DFT results

1. NaYS2 (space group R-3m), start: r²SCAN: GW (G0W0@r2SCAN) calculated bandgap energy 4.0 eV; vs observed: NaYS2 (R-3m): band gap = 4.01 eV (doped, band edge in photoluminescence excitation)
2. Ge3TiO8 (space group C2/m): LDA+U calculated bandgap energy 1.9 eV
3. BiOI (space group Cmcm): DD-r2SCANH with spin-orbit coupling calculated bandgap energy 2.2 eV; vs observed: BiOI (P4/nmm): band gap = 1.89 eV (298 K, indirect, optical absorption)
4. tolovkite (IrSbS): HSE06 calculated bandgap energy 2.1 eV
5. YNiSb (space group F-43m, cubic): r2SCAN+rVV10 calculated bandgap energy 0.4 eV
6. C2N2S4 (space group C2, monoclinic): r2SCAN+D4 calculated bandgap energy 2.7 eV
7. Ba3Al2O5Cl2 (space group I4/mmm): HSE06 calculated bandgap energy 4.5 eV
8. rock-salt GeS (space group Fm-3m): rev-vdW-DF2 calculated bandgap energy 0.0 eV; vs observed: GeS (Pnma): band gap = 1.8 eV (300 K)
9. GaP: HSE06@PBE calculated bandgap energy 2.2 eV; vs observed: band gap = 2.26 eV (zinc blende, indirect)
10. AlSb (space group F-43m), at 6 GPa: GW (G0W0@PBE) calculated bandgap energy 1.6 eV; vs observed: AlSb (F-43m) at ambient pressure: band gap = 1.6 eV
11. RbMgSF (space group Cmcm, orthorhombic): HSE06 calculated bandgap energy 3.8 eV
12. C (space group Fd-3m, cubic), +0.8% uniaxial strain parallel to [001]: PBE0@PBE calculated bandgap energy 5.8 eV; vs observed: unstrained C (diamond, Fd-3m): band gap = 5.45 eV
13. rock-salt InTe, -1% isotropic strain within the (111) plane: PBEsol calculated bandgap energy 0.0 eV; vs observed: unstrained InTe (tetragonal TlSe-type, I4/mcm): band gap = 0.4 eV (77 K, scanning tunnelling spectroscopy)
14. K3WN3 (space group C2/m, monoclinic): HSE06 calculated bandgap energy 2.1 eV
15. L12 ScAl3 (space group Pm-3m), (111) surface, 9.4 Å film: PBEsol calculated bandgap energy 0.0 eV
16. Y5CdAs4 (space group I4/m, tetragonal): r²SCAN calculated bandgap energy 0.0 eV
17. Rb2B4O7 (space group Fdd2, orthorhombic): r2SCAN+rVV10 calculated bandgap energy 3.6 eV
18. Rb4Tl5Bi3F18 (space group P3, trigonal): PBEsol calculated bandgap energy 3.7 eV
19. Y6TeO12 (space group R-3, rhombohedral): HSE06 calculated bandgap energy 4.8 eV
20. tetragonal PbTiO3, +3.6% uniaxial strain parallel to [001]: GW (G0W0@PBE) calculated bandgap energy 3.9 eV
21. Na2SnTeO6 (space group P21/c, monoclinic): r²SCAN calculated bandgap energy 2.1 eV
22. CsInW2O8 (space group P-3, trigonal): HSE06 calculated bandgap energy 6.3 eV
23. CuAu-ordered Ga2PAs, (001) plane strained biaxially by -3%, remaining dimensions unchanged: HSE06 calculated bandgap energy 1.6 eV; vs observed: unstrained Ga2PAs (alloy, F-43m): band gap = 2.0 eV (300 K)
24. GeSi2O6 (space group C222), +3% uniaxial strain along [001]: PBEsol calculated bandgap energy 4.5 eV
25. K3GeClF6 (space group P63mc): DD-r2SCANH with spin-orbit coupling calculated bandgap energy 8.1 eV
26. Ba2CuReO6 (space group C2/c, monoclinic), treated as non-magnetic: r²SCAN calculated bandgap energy 0.3 eV
27. KAcRh4As4 (space group Cmmm, orthorhombic): HSE06 calculated bandgap energy 0.0 eV
28. Rb2HgNiCl6 (space group Fm-3m, cubic): r2SCAN+rVV10 calculated bandgap energy 0.9 eV
29. Na2WO4 (space group C2/c): PBE0 calculated bandgap energy 6.2 eV
30. LiAgO2 (space group Cm, monoclinic): r2SCAN+rVV10 calculated bandgap energy 0.8 eV
31. BiSbTe3, sheet, +0.75% biaxial strain in its plane: PBEsol calculated bandgap energy 0.7 eV
32. In2GaAl3N6 (space group P31m, trigonal): rVV10 calculated bandgap energy 1.4 eV